C₂H₆Ag₂N₁₂ in #15, hole-type charge carriers by HSE06+SOC => thermopower at room temperature for a doping level of 1e+18 cm⁻³ 557 μV/K, thermopower at room temperature for a doping level of 1e+19 cm⁻³ 360 μV/K, thermopower at room temperature for a doping level of 1e+20 cm⁻³ 170 μV/K
Y6PdBi2 in P-62m by r2SCAN+rVV10 => plasma energy ħω_p 2.23 eV, root-mean-square Fermi velocity 2.98 ×10⁵ m/s, ρ_0 × λ 32.6 ×10⁻¹⁶ Ω m², lowest free-carrier plasma energy 1.38 eV, maximum plasma frequency 3.33 eV, resistivity scaling figure of merit ρλ for the best axis 15.6 ×10⁻¹⁶ Ω m²
YTaIr in #74 by r2SCAN meta-GGA => electric field gradient V_zz at Y 6.28 ×10²¹ V/m², yttrium electric field gradient (EFG) asymmetry parameter 0.36, electric field gradient V_zz at Ta 22.5 ×10²¹ V/m², tantalum electric field gradient (EFG) asymmetry parameter 0.85, magnitude of e²qQ/h at the Ta site 1727 MHz, highest pure quadrupole resonance frequency of tantalum 341 MHz
ZrTa5Ru6 in P2/m, (001) surface, 13.6 Å film by r2SCAN meta-GGA => DOS within ~0.2 eV of E_F 0.634 states/eV per atom
LaAlN2 in Pmmn by r2SCAN+rVV10 => average volume per atom 13 Å³ per atom
Mo in #227 by DFT (PBEsol) => average volume per atom 16 Å³ per atom [lab value: Mo (Im-3m): volume = 15.59 Å³/atom (diffraction)]
cubic Y₂O₃, N_O-Ca_Y complex by PBE0 => trap level E_t − E_v (3+/2+) 1.78 eV, trap level E_t − E_v (2+/+) 2.46 eV, trap level E_t − E_v (+/−) 2.53 eV, trap level E_t − E_v (−/2−) 3.45 eV
BaZn₂F₆ in #12 by r2SCAN shifted to the HSE06 gap => long-wavelength refractive index 1.45, electronic part of the relative permittivity (ε_el) 2.12, index of refraction at 589 nm 1.46, birefringence in the long-wavelength limit 0.012, 589 nm birefringence 0.012, Abbe coefficient 90